DFT results

Task: estimate the PBEsol result for ordered In₂CS₀.₅Se₀.₅ in No. 82.
Answer: volume 21.0 Å³/atom

Task: estimate the r2SCAN+rVV10 result for Sr₂PaSe₄ in No. 55.
Answer: volume 30.4 Å³/atom

Task: estimate the r2SCAN+U result for SrLaNiRuO₆ in No. 7.
Answer: volume 12.2 Å³/atom

Task: estimate the r2SCAN+rVV10 result for Ba₂ZnP₂ in No. 72.
Answer: volume 28.2 Å³/atom

Q: What does HSE06 give for Co₆Mg₃Al₂Si in No. 71 (at 1.5 GPa)?
A: The volume is 11.5 Å³/atom.

Task: estimate the r2SCAN result for ScZrPdPt in No. 216.
Answer: volume 18.2 Å³/atom

Q: What does r2SCAN+rVV10 give for K₂Si₄O₉ (potassium tetrasilicate) in No. 176?
A: The volume is 11.9 Å³/atom.
In experiments on K2Si4O9 (P63/m), the volume is 12.00 Å³/atom (diffraction).

Q: What does LDA give for TiWS2Se2 in P-3m1?
A: The volume is 18.7 Å³/atom.

Q: What does PBEsol give for monoclinic WO3 in P21/c (+1% biaxial strain in the (010) plane)?
A: The volume is 13.9 Å³/atom.
Experimentally, unstrained WO3 (P21/c) has a volume of 13.22 Å³/atom (diffraction).

Q: What does r2SCAN give for TaCoGa₂ in No. 123?
A: The volume is 13.9 Å³/atom.

Task: estimate the PET-OMAD-S (machine-learned potential) result for MoAl₇ in No. 10.
Answer: volume 15.6 Å³/atom

Task: estimate the r2SCAN+rVV10 result for Sc₃TiN₄ in No. 166.
Answer: volume 10.7 Å³/atom

Q: What does r2SCAN-L give for hcp copper in No. 194?
A: The volume is 11.8 Å³/atom.
Experiment gives Cu (Fm-3m) a volume of 11.83 Å³/atom (diffraction).

Task: estimate the r2SCAN result for Y2Au3Al5 in Cmc21.
Answer: volume 18.9 Å³/atom

Q: What does PBEsol give for Pb₆SeSTe₄ in No. 12?
A: The volume is 31.1 Å³/atom.

Q: What does r2SCAN give for Lu₁₅Co₁₆Ni₁₇ in No. 166?
A: The volume is 14.3 Å³/atom.

Task: estimate the r2SCAN+rVV10 result for K₃TlBi₂S₆ in No. 12.
Answer: volume 26.3 Å³/atom

Task: estimate the rev-vdW-DF2 result for Na₃Ag₂AuF₆ in No. 12 ((001) plane strained biaxially by +0.8%).
Answer: volume 15.8 Å³/atom

Q: What does PBEsol give for CoPt4Ni3Si4 in Pm?
A: The volume is 12.5 Å³/atom.

Task: estimate the PET-OMat-S (machine-learned potential) result for Co3RuAl2 in Cm.
Answer: volume 12.2 Å³/atom

Task: estimate the PBEsol result for HfPtCuIn in No. 131.
Answer: volume 16.9 Å³/atom

Q: What does PBEsol give for BaLiNiF₆ in No. 5?
A: The volume is 14.1 Å³/atom.

Task: estimate the r2SCAN result for YCu₉Sn₂ in No. 127.
Answer: volume 14.5 Å³/atom

Q: What does r2SCAN give for CaRu2Se5 in Pca21?
A: The volume is 20.2 Å³/atom.

Q: What does PET-MAD-S 1.6 (machine-learned potential) give for SrCuAlN in No. 129?
A: The volume is 17.2 Å³/atom.

Q: What does PBEsol give for HfIr₂Pt in No. 65?
A: The volume is 15.3 Å³/atom.

Task: estimate the PBEsol result for ordered Zn₀.₅Cd₀.₅S₀.₂₅Se₀.₅Te₀.₂₅ in No. 38.
Answer: volume 25.6 Å³/atom

Task: estimate the r2SCAN result for Ag2BeGeO4 in I-4.
Answer: volume 11.8 Å³/atom

Task: estimate the r2SCAN result for NaLa₂(CO₃)₃F in No. 187.
Answer: volume 12.2 Å³/atom

Q: What does r2SCAN give for Y₂O₂(CN₂) (yttrium dioxymonocyanamide) in No. 71?
A: The volume is 16.9 Å³/atom.

Task: estimate the r2SCAN result for MoB3 in R-3m (+1.6% biaxial strain in the (0001) plane).
Answer: volume 9.3 Å³/atom

Task: estimate the HSEsol result for CaInVF₆ in No. 149 (ε_[0001] = -2.25%, uniaxial).
Answer: volume 17.3 Å³/atom